DFT results

| compound | symmetry | case | method | remark | result | observed |
|---|---|---|---|---|---|---|
| TiMnAl2 intermetallic | P4/mmm | - | r2SCAN meta-GGA | - | 3d-projected local density of states at the Fermi level per eV per titanium atom 0.93; 3d-projected local density of states at the Fermi level per eV per manganese atom 0.78; 3p-projected local density of states at the Fermi level per eV per aluminum atom 0.19 | - |
| TiRhCuSi2 (titanium rhodium copper silicide) | I-4m2 | same cell size and shape as ZrRhCuSi2 | r2SCAN meta-GGA | - | intrinsic resistivity at 300 K 51 μΩ cm | - |
| Sr2Ir3Sb4 (strontium iridium antimonide) | Fmmm | - | r2SCAN meta-GGA | - | EFG tensor eigenvalue Vzz for Sr 5.06 ×10²¹ V/m²; asymmetry parameter of the electric field gradient at Sr 0.23; magnitude of the Sr quadrupole coupling constant 37.3 MHz; highest nuclear quadrupole resonance frequency of strontium 6.20 MHz; EFG tensor eigenvalue Vzz for Sb -22.7 ×10²¹ V/m²; asymmetry parameter of the electric field gradient at Sb 0.15 | - |
| MnZn2CoSe4 (manganese zinc cobalt selenide) | P-42m | uniaxial [001] strain of -0.75% | r2SCAN meta-GGA | - | max. atomic spin moment ms 4.290 Bohr magnetons; strain energy per atom 0.192 meV per atom; tension-positive uniaxial stress -0.357 GPa | - |
| SrHgO2 (strontium mercury oxide) | R-3m | 300 K | r2SCAN meta-GGA | - | median mean free path of heat carriers 85 nm; thermal-conductivity-weighted median phonon group velocity 2.2 km/s; median τph (heat carriers) 39 ps | - |
| Bi2Ge3Se6 | R3m | - | r2SCAN+SOC | The undoped crystal's own electrons and holes change the coefficient by 10 μV/K or more up to 10²⁰ per cm³ at 300 K, up to 10²¹ at 600 K and up to 10²¹ at 900 K, and the second set's often at heavier doping and lower temperature too. Those values, of which some even have their sign reversed, hang on the overlap, and on giving electrons and holes the same relaxation time. r2SCAN can close a real gap. HSE06 gives these bands no gap | Seebeck coefficient at zero doping and T = 300 K -2 uV/K; Seebeck coefficient at zero doping and T = 600 K -7 uV/K; Seebeck coefficient at zero doping and T = 900 K -10 uV/K | - |
| Fe2TaTe3 (iron tantalum telluride) | P21/m | - | r2SCAN+rVV10 | - | EFG tensor eigenvalue Vzz for Ta -17.2 ×10²¹ V/m²; asymmetry parameter of the electric field gradient at Ta 0.01; magnitude of the Ta quadrupole coupling constant 1320 MHz; highest nuclear quadrupole resonance frequency of tantalum 283 MHz | - |
| MgCd2S3 (magnesium cadmium sulfide) | Cmc21 | - | PBEsol, with HSE06's band energies | - | percentage of hole resistivity due to acoustic phonon scattering (rounded to the nearest 5%) 15 %; hole transport relaxation time τh 16 fs; mobility of holes along the most favourable axis, computed using full matrix elements 19 cm2/V·s; magnitude of the thermoelectric power α for hole doping of 10¹⁸ cm⁻³ within that model 550 uV/K; density of states effective mass m*d of holes from HSE06 bands 1.79 m₀; weighted hole mobility μ(m*_DOS/me)^(3/2) 42 cm2/V·s | - |
| Rh2MnAl intermetallic | P4/mmm | - | r2SCAN meta-GGA | - | total magnetic moment per atom 0.0 μB/atom | - |
| Ca2NiIr4Ge3 (calcium nickel iridium germanide) | P-4m2 | - | r2SCAN meta-GGA | - | mean atomic volume 17 A^3/atom | - |
| Cs4As2O5 | Cm | - | r2SCAN+rVV10 | - | mh at 6° to [100] 1.9 m₀; hole effective mass along b 3.6 m₀; hole eff. mass (6° from ab-plane normal) 4.3 m₀ | - |
| Mg4Pt5Cu intermetallic | P4/mmm | - | r2SCAN meta-GGA | - | mean atomic volume 15 A^3/atom | - |
| Sc6CrRu5 intermetallic | Cmmm | 99Ru Mössbauer effect | r2SCAN meta-GGA | - | ⟨δ⟩ relative to Ru metal -0.09 mm/s | - |
| Ba2LaNbO6 (barium lanthanum niobium oxide) | Fm-3m | - | PET-OMat-S (machine-learned potential) | - | mean atomic volume 17 A^3/atom | Ba2LaNbO6 (C2/m): volume 15.61 Å³/atom (300 K, diffraction) |
| ordered TiSi0.5Ge0.5 | Pmc21 | superlattice, 1/1 stacking | MACE-MPA-0 (machine-learned potential) | - | VRH shear modulus G 78.37 GPa; Hill-averaged Young's modulus 199.1 GPa; ω_max(Γ) of the simulation cell 353.3 cm-1; Poisson's ratio (Hill) 0.270; longitudinal sound speed in the polycrystalline material 6.850 km/s; polycrystalline transverse sound velocity 3.843 km/s | - |
| AgO14P4Ru2(010) surface | P-1 | terminated by half a plane of AgRu over O | r2SCAN meta-GGA | - | sphere-integrated magnetisation of the outermost ruthenium atoms 0.55 Bohr magnetons | - |
| BaTi2F10 | C2/c | at 300 K | r2SCAN meta-GGA | - | κ_lat (a axis) 1.4 W/m-K; κ_lat (b axis) 0.85 W/m-K; lattice thermal conductivity κl in the c direction 1.4 W/m-K | - |
| C21H13NOS2 | P-1 | - | r2SCAN+rVV10 | - | E above hull 242 meV per atom; atomization energy per atom 5.38 eV atom⁻¹; D_calc 1.53 g/cm^3 | - |
| Y3InO (yttrium indium oxide) | P63/mmc | neutral point defect H_i, 30-atom supercell | r2SCAN+rVV10 | - | density of states within about 0.4 eV of the Fermi energy 0.721 states/eV per atom | - |
| Pd3Se2 (palladium selenide) | R32 | - | r2SCAN meta-GGA | - | Bader partial charge averaged over Pd sites 0.11 e; Bader partial charge averaged over Se sites -0.17 e | - |
| Zn3WN4 (zinc tungsten nitride) | Pmn21 | point defect N_Zn, site multiplicity 4, Wyckoff letter b, coordinates 0.25, 0.33, 0.5 | r2SCAN with HSE06 band edges | - | charge-state transition level (−2/−1) referenced to the VBM 2.30 eV; charge-state transition level (−2/−1) under the CBM 1.55 eV; charge-state transition level (−3/−2) referenced to the VBM 3.15 eV; charge-state transition level (−3/−2) under the CBM 0.70 eV | - |
| rock salt scandium mononitride | Fm-3m | Sc 2p core-level photoemission, reference: scandium, in space group 194 | r2SCAN meta-GGA | - | EB measured from E_VBM 398.54 eV; core-level shift 0.24 eV; initial-state shift -1.49 eV; screening contribution to ΔEB 1.73 eV | - |
| CaY3Rh4 intermetallic | P4/mmm | - | r2SCAN meta-GGA | - | 450 nm reflectance 32 %; 550 nm reflectance 45 %; 633 nm reflectance 57 %; 650 nm reflectance 59 % | - |
| F3Li2NaO3W | R3 | - | G0W0+BSE | - | binding energy of the lowest Q = 0 exciton 3.152 eV; energy of the first bright exciton 5.834 eV; BSE refractive index at 589 nm 1.666 | - |
| Ni5IrGa6 | C2/m | - | r2SCAN meta-GGA | - | DOS(EF) (with SOC) 0.49 per eV per atom | - |
| MgPb5Se3Te3 | P3m1 | - | MVS | - | theoretical band gap Eg 0.8 eV | - |
| Ba2BiPaS6 (barium bismuth protactinium sulfide) | C2/m | - | r2SCAN+rVV10 | - | hole eff. mass (23° from ab-plane normal) 2.0 m₀; hole effective mass along b 2.9 m₀; hole effective mass at 3° from [10−1] 4.5 m₀ | - |
| Cr2CoIr intermetallic | P4/mmm | - | r2SCAN meta-GGA | - | worst-axis resistivity scaling figure of merit ρ0 × λ 6.99 ×10⁻¹⁶ Ω m²; degree of spin polarization of the current -6 % | - |
| CuGaSe2(110)/GaP(110) junction | - | - | r2SCAN+rVV10 | - | work per unit area to separate the interface into two free surfaces 1.56 J m-2; minimum atom–atom distance between film and substrate 2.20 Å; interfacial dipole -0.00144 eV | - |
| Ba2La2MgIr2O12 | R-3 | - | r2SCAN meta-GGA | - | bulk modulus B0 110 GPa | - |
| thallium antimony telluride | R-3m | 300 K | r2SCAN+rVV10 | - | lattice thermal conductivity along the a axis within a single 100 nm grain 1.1 W/m-K; b-axis lattice thermal conductivity of a single 100 nm grain 1.1 W/m-K; grain-interior phonon thermal conductivity parallel to c at 100 nm grain size 0.76 W/m-K | - |
| MnCo3Ga4 | P4/mmm | - | r2SCAN meta-GGA | - | 3d-projected local density of states at the Fermi level per eV per manganese atom 0.62; 3d-projected local density of states at the Fermi level per eV per cobalt atom 0.49; 4s-projected local density of states at the Fermi level per eV per gallium atom 0.015; 4p-projected local density of states at the Fermi level per eV per gallium atom 0.14 | - |